r²SCAN gives YGe2OBr3 [#164] a calculated smallest direct gap of 0.95 eV.

r2SCAN+U gives Li2NiO2F [#71] a calculated smallest direct gap of 1.72 eV.

r2SCANh predicts that LiBO2 [#7] has a calculated smallest direct gap of 7.14 eV, a crystal density of 2.34 g/cm3 and a decomposition energy ΔEd (compound minus competing phases) of 61 meV atom⁻¹. Experiment gives LiBO2 (P21/c) an optical gap of 7.56 eV (vacuum-UV transmission cutoff). Experiment gives LiBO2 (phase not stated) a density of 2.18 g/cm³ (298 K, monoclinic).

HSE predicts that alpha-HgI2 [#137] has a calculated smallest direct gap of 2.09 eV. As measured, HgI2 (P42/nmc) has a band gap of 2.13 eV (tetragonal, 300 K, direct).

HSE gives zinc-blende SrO a calculated smallest direct gap of 4.74 eV. Experimentally, SrO (NaCl type, Fm-3m) has a smallest direct gap of 5.79 eV (single crystal, 2 K, direct gap at X point).

HSE predicts that La2ZnSnO6 [#14] has a calculated smallest direct gap of 4.70 eV and a calculated band gap with SOC of 4.69 eV.

r²SCAN predicts that Na3TlCl4 [#221] has a calculated smallest direct gap of 2.82 eV.

HSE predicts that Li3Zn3PS3 [#36] has a calculated smallest direct gap of 2.68 eV, a crystal density of 3.26 g/cm3 and a decomposition energy ΔEd (compound minus competing phases) of 106 meV atom⁻¹.

r2SCAN+U gives CsCuCoF7 [Pc] a calculated smallest direct gap of 0.95 eV.

HSE gives Li7N2Cl [Cmcm] a calculated smallest direct gap of 2.98 eV.

HSE predicts that ZrSnSe2S2 [P-3m1] has a calculated smallest direct gap of 1.62 eV.

HSE gives Cu3AuI6 [#12] a calculated smallest direct gap of 0.48 eV.

HSE gives Na3Dy2(BO3)3 [#5] (remark: 4f levels left out) a calculated smallest direct gap of 5.85 eV.

r2SCAN+U predicts that RbMnF3 [#194] has a calculated smallest direct gap of 4.01 eV.

r2SCAN+U gives LiNiF2 [#141] a calculated smallest direct gap of 0.88 eV.

HSE gives TeSe5 [C2] a calculated smallest direct gap of 1.03 eV.